Calculations on Sr2SnO3F2 (space group P4/nmm) with SevenNet-l3i5 (machine-learned potential) yield an energy of formation of -2.78 eV/atom. In experiments on IrAl (Pm-3m), the formation enthalpy is -185 kJ/mol (by direct synthesis calorimetry). Calculations on B2 IrAl (space group Pm-3m) with r²SCAN+rVV10 yield an energy of formation of -1.02 eV/atom. Calculations on NaScAsH (space group P63mc) with RPA@r²SCAN (remark: doubtful: it includes the strain energy of another functional's geometry) yield an energy of formation of -0.64 eV/atom. Calculations on Mo₉Ge (space group C2/m) with r2SCAN meta-GGA yield an energy of formation of -0.01 eV/atom. With r²SCAN+rVV10, we obtain for Ag₂BaGeTeS₃ (space group P1) an energy of formation of -0.82 eV/atom. Calculations on Ta₂O (space group P2₁/c) (nonmagnetic calculation) with r²SCAN+rVV10 yield an energy of formation of -1.38 eV/atom. With r²SCAN+rVV10, we obtain for Zr₁₃Se₂₄ (space group R-3) an energy of formation of -1.57 eV/atom. With BLYP, we obtain for Ru₄CeSb₁₂ (space group Im-3) an energy of formation of -0.21 eV/atom. Calculations on Be₂Co (space group I4/mmm) with r2SCAN meta-GGA yield an energy of formation of -0.19 eV/atom. Calculations on GaPoBr (space group Pnnm) with r²SCAN+rVV10 yield an energy of formation of -0.58 eV/atom. With r2SCAN meta-GGA, we obtain for Mn₂Zn₂GeO₈ (space group C2/m) an energy of formation of -1.86 eV/atom. Calculations on CoCaP₂O₇ (space group P2₁/c) with r²SCAN+U yield an energy of formation of -2.62 eV/atom. With r2SCAN meta-GGA, we obtain for K₆Ta₃Nb₃O₂₄B₄ (space group Pm) an energy of formation of -2.81 eV/atom. With r2SCAN meta-GGA, we obtain for CuH₄P₂O₆ (space group P2₁/c) an energy of formation of -1.39 eV/atom. With r2SCAN meta-GGA, we obtain for CaTa4O11 (space group P6322) an energy of formation of -3.22 eV/atom. Calculations on InBN₂ (space group P-4m2) with DFT (PBEsol) yield an energy of formation of -0.12 eV/atom.